r²SCAN+U predicts that cobalt manganite (CoMn₂O₄) (I4₁/amd) has a mass density of 5.07 g/cm³ and an energy relative to competing phases of -28 meV atom⁻¹.
DFT-r2SCAN predicts that Li1 N2 O6 Rb1 (P1) has a mass density of 2.44 g/cm³ and an energy relative to competing phases of 42 meV atom⁻¹.
DFT-r2SCAN predicts that Sr₂Mg₂Rh intermetallic (P4/nmm) has a mass density of 3.12 g/cm³, an energy relative to competing phases of 77 meV atom⁻¹, a cohesive energy of 2.68 eV per atom and a N(EF) of 0.47 per eV per atom.
DFT-r2SCAN predicts that KTmPb₂ intermetallic (P4/mmm) (spin-paired calculation) has a mass density of 8.39 g/cm³ and a N(EF) of 0.437 per eV per atom.
r²SCAN+U predicts that KNaV₂O₆ (potassium sodium vanadium oxide) (C2) has a mass density of 2.78 g/cm³ and an energy relative to competing phases of 33 meV atom⁻¹.
r²SCAN+rVV10 predicts that Pa₅AlSb₃ (protactinium aluminum antimonide) (P6₃/mcm) has a mass density of 11.51 g/cm³, a cohesive energy of 5.63 eV per atom and a N(EF) of 1.514 per eV per atom.
r²SCAN+U+rVV10 predicts that LiMnRhO4 (Imma) has a mass density of 5.33 g/cm³ and an energy relative to competing phases of -16 meV atom⁻¹.
DFT-r2SCAN predicts that VRe₃ intermetallic (Fm3̄m) (spin-paired calculation) has a mass density of 17.63 g/cm³, a cohesive energy of 6.94 eV per atom and a N(EF) of 0.832 per eV per atom.
DFT-r2SCAN gives silver tricyanomethanide (AgC₄N₃) (R3̄c) a mass density of 3.04 g/cm³, an energy relative to competing phases of 530 meV atom⁻¹ and a cohesive energy of 5.44 eV per atom.
DFT-r2SCAN predicts that Ba₂ScPaO₆ (barium scandium protactinium oxide) (Fm3̄m) has a mass density of 6.85 g/cm³, an energy relative to competing phases of -64 meV atom⁻¹ and a cohesive energy of 6.80 eV per atom.
DFT-r2SCAN gives KCaOsO₄ (potassium calcium osmium oxide) (P4/nmm) a mass density of 5.82 g/cm³, an energy relative to competing phases of 38 meV atom⁻¹ and a cohesive energy of 5.16 eV per atom.
DFT-PBE gives Pb3(PO4)2 (C2/m) a mass density of 6.76 g/cm³, an energy relative to competing phases of 28 meV atom⁻¹ and a cohesive energy of 5.00 eV per atom. Experimentally, Pb3(PO4)2 (low-temperature monoclinic, C2/c) has a density of 7.38 g/cm³ (single crystal, directly measured density).
r²SCAN+rVV10 gives Ge1 Hf1 S3 (P2₁/m) a mass density of 5.17 g/cm³, an energy relative to competing phases of 3 meV atom⁻¹ and a cohesive energy of 5.20 eV per atom.
vdW-DF2 predicts that BrCl (Cmcm) has a mass density of 3.02 g/cm³.
DFT-r2SCAN predicts that strontium hexafluorozirconate (SrZrF₆) (P2₁/m) has a mass density of 4.64 g/cm³, an energy relative to competing phases of 10 meV atom⁻¹ and a cohesive energy of 5.75 eV per atom.
r²SCAN+rVV10 gives NaCo₂InS₄ (sodium cobalt indium sulfide) (P3̄m1) a mass density of 4.11 g/cm³, an energy relative to competing phases of 46 meV atom⁻¹ and a cohesive energy of 4.02 eV per atom.
DFT-PBEsol predicts that rhodium diselenide (RhSe₂) (P4₂/mnm) has a mass density of 7.169 g/cm³, a mean distance to the closest neighbouring atom of 2.431 Å, an a-axis length of 5.584 Å, a cell length c of 3.876 Å and an average distance from the Se site to its 3 nearest neighbors of 2.451 Å. In experiments on RhSe2 (pyrite, Pa-3), the density is 8.03 g/cm³ (powder, experimental density).
r²SCAN+rVV10 predicts that Ra3BiO3Br3 (P21/m) has a mass density of 6.64 g/cm³, an energy relative to competing phases of 34 meV atom⁻¹ and a cohesive energy of 4.43 eV per atom.
DFT-r2SCAN gives HfZrN (hafnium zirconium nitride) (Cmmm) a mass density of 9.97 g/cm³, an energy relative to competing phases of 9 meV atom⁻¹, a cohesive energy of 6.98 eV per atom and a N(EF) of 0.41 per eV per atom.
DFT-r2SCAN gives Ti3Bi (Pm-3n) a mass density of 7.81 g/cm³, a cohesive energy of 4.27 eV per atom and a N(EF) of 0.52 per eV per atom.
DFT-r2SCAN predicts that Sr₂Pt₄Si (strontium platinum silicide) (I4̄) has a mass density of 10.02 g/cm³, a cohesive energy of 5.21 eV per atom and a N(EF) of 0.26 per eV per atom.
DFT-r2SCAN predicts that BaThI₆ (barium thorium iodide) (R3) has a mass density of 4.38 g/cm³, an energy relative to competing phases of 34 meV atom⁻¹ and a cohesive energy of 3.58 eV per atom.
DFT-r2SCAN predicts that SrPdF₄ (strontium palladium fluoride) (P4₂/mmc) has a mass density of 4.33 g/cm³, an energy relative to competing phases of 87 meV atom⁻¹ and a cohesive energy of 4.32 eV per atom. Experiment gives SrPdF4 (KBrF4 type, I4/mcm) a density of 5 g/cm³ (X-ray).
DFT-PBE gives CrMn2Fe2B5 (Cmcm) a mass density of 6.59 g/cm³, an energy relative to competing phases of 15 meV atom⁻¹, a cohesive energy of 5.74 eV per atom and a N(EF) of 0.60 per eV per atom.
DFT-r2SCAN predicts that Lu4 O5 S1 (C2/c) has a mass density of 9.52 g/cm³ and a cohesive energy of 7.00 eV per atom.
r²SCAN+rVV10 gives HgMnS2 (P-4m2) a mass density of 5.73 g/cm³, an energy relative to competing phases of 28 meV atom⁻¹ and a cohesive energy of 3.23 eV per atom.
DFT-PBEsol predicts that L12 scandium trialuminide (Pm3̄m) has a mass density of 3.103 g/cm³, a mean distance to the closest neighbouring atom of 2.877 Å, an a-axis length of 4.069 Å and an average distance from the Al site to its 12 nearest neighbors of 2.877 Å. In experiments on it, the density is 3.032 g/cm³ (X-ray density) and a = 4.1 Å (Cu3Au type).
DFT-r2SCAN predicts that Zr₃Rh₄ intermetallic (R3̄) has a mass density of 9.55 g/cm³, an energy relative to competing phases of -8 meV atom⁻¹, a cohesive energy of 6.42 eV per atom and a N(EF) of 0.61 per eV per atom.
r²SCAN+rVV10 gives Tl₄HgBr₆ (thallium mercury bromide) (P4/mnc) a mass density of 7.29 g/cm³, an energy relative to competing phases of -14 meV atom⁻¹ and a cohesive energy of 2.60 eV per atom.
r²SCAN+rVV10 gives RbSrCl₃ (rubidium strontium chloride) (R3̄) a mass density of 2.63 g/cm³, an energy relative to competing phases of 61 meV atom⁻¹ and a cohesive energy of 3.97 eV per atom.
DFT-PBE predicts that Rb₄Th₃O₈ (rubidium thorium oxide) (R3̄m) has a mass density of 5.99 g/cm³, an energy relative to competing phases of 146 meV atom⁻¹ and a cohesive energy of 5.77 eV per atom.
DFT-PBEsol gives B2 ScRu (Pm-3m) a mass density of 7.618 g/cm³, a mean distance to the closest neighbouring atom of 2.745 Å, an a-axis length of 3.169 Å and an average distance from the Sc site to its 8 nearest neighbors of 2.745 Å. Measurements on it find a density of 7.4 g/cm³ (B2) and a = 3.203 Å (experimental lattice constant quoted from earlier work).